Calculated properties

## O3-NaScO2 (R-3m)
HSE06 hybrid DFT results
calculated minimum direct band gap: 6.54 eV

## Ba2TaSnO6 (P4/mmm), +3.6% biaxial strain in the (001) plane
DFT (PBEsol) results
calculated energy band gap: 0.00 eV

## LiBe4AlN4 (P2/m)
HSE06 hybrid DFT results
calculated minimum direct band gap: 6.07 eV

## indium monoselenide (InSe), freestanding sheet, two layers, parallel, Se over a hollow
PBE+D3 results
bilayer E_bind per unit area: 0.279 J/m²

## La3Nd2Sb3 (P6_3/mcm)
DFT (PBE) results
theoretical density: 6.91 g/cm³
ΔE vs. competing phases: 5 meV per atom
total density of states (TDOS) at EF: 1.17 per eV per atom

## AgBiHgI6 (C2)
r²SCAN+rVV10 results
theoretical density: 6.34 g/cm³
ΔE vs. competing phases: 13 meV per atom
atomization energy per atom: 2.07 eV atom⁻¹

## Zr2Pb (I4/mmm)
r2SCAN meta-GGA results
average volume per atom: 23.6 Å³ per atom

## Mn2ReTcO6 (R3)
r²SCAN+U results
theoretical density: 7.33 g/cm³
ΔE vs. competing phases: 54 meV per atom

## bromine monochloride (BrCl) (P2)
r²SCAN+rVV10 results
theoretical density: 2.95 g/cm³
ΔE vs. competing phases: 140 meV per atom
atomization energy per atom: 1.39 eV atom⁻¹

## Rb2H2TeSe (Pmc21)
r²SCAN+rVV10 results
net spin moment: 0.00 μB/atom

## ordered GeS0.5Se0.5 (Pmc2_1), freestanding sheet, 2 layers
DFT-LDA results
cleavage energy Ecl: 0.52 J/m²

## CuSb5S8 (P-1)
HSE06 hybrid DFT results
calculated minimum direct band gap: 1.75 eV
calculated fundamental gap including spin–orbit effects: 1.47 eV

## MnPdGa (P6_3/mmc)
DFT (PBE) results
theoretical density: 8.63 g/cm³
ΔE vs. competing phases: 110 meV per atom
atomization energy per atom: 3.74 eV atom⁻¹
total density of states (TDOS) at EF: 0.67 per eV per atom

## periclase (magnesium oxide), at 3 GPa
DFT (PBE) results
remark: without LO-TO splitting
maximum zone-center phonon frequency (no LO-TO splitting): 392 cm-1
experimental value: MgO (rocksalt, Fm-3m) at ambient pressure: highest zone-centre phonon = 401 cm⁻¹ (powder, IR absorption)

## Si7Ge3Sn4 (Imm2), +1.5% uniaxial strain along [010]
DFT (PBEsol) results
calculated energy band gap: 0.00 eV

## Sr2Co2O5 (Pnma)
r²SCAN+U+rVV10 results
average volume per atom: 12.9 Å³ per atom
experimental value: Sr2Co2O5 (Ima2): volume = 13.36 Å³/atom (diffraction)

## Mg4NiO5 (R-3m)
PET-OMat, quasi-harmonic to first order (on a structure that the potential relaxed and DFT didn't) results
average linear thermal expansion coefficient at 300 K (machine-learning potential): 11.4 ppm/°C
MLIP-predicted mean CLTE, 300 K to 1000 K: 13.6 ppm/°C
average Grüneisen parameter at 300 K from a machine-learning potential: 1.58
linear thermal expansion coefficient along the a axis at 300 K from a machine-learning potential: 10.4 ppm/°C
linear thermal expansion coefficient along the b axis at 300 K from a machine-learned potential: 10.4 ppm/°C
MLIP-predicted c-axis CTE at 300 K: 13.3 ppm/°C

## DyFe15O24 (R3m)
r²SCAN+U results
theoretical density: 5.16 g/cm³

## BaSr3Pt2 (P-3m1)
r2SCAN meta-GGA results
theoretical density: 5.34 g/cm³
ΔE vs. competing phases: 34 meV per atom
atomization energy per atom: 3.81 eV atom⁻¹
total density of states (TDOS) at EF: 0.34 per eV per atom

## BaMnGe (P4/nmm)
r²SCAN+rVV10 results
average volume per atom: 26.2 Å³ per atom
experimental value: volume = 26.73 Å³/atom (diffraction)

## Li3CuBr3Cl (P3m1)
r²SCAN+rVV10 results
ferroelectric double-well depth: 33.4 meV per atom
polarisation reversal barrier: 33.4 meV per atom

## (001) CsThOs4P4 surface (P4/mmm)
DFT (PBE) results
surface energy σ: 0.26 J/m²

## Cs3NiO2(O2)2 (P-1)
r²SCAN+U results
average volume per atom: 22.6 Å³ per atom

## ordered MoTe0.5S1.5 (Cm), freestanding sheet, 1 layer
PBE+D3(BJ) results
cleavage energy Ecl: 0.57 J/m²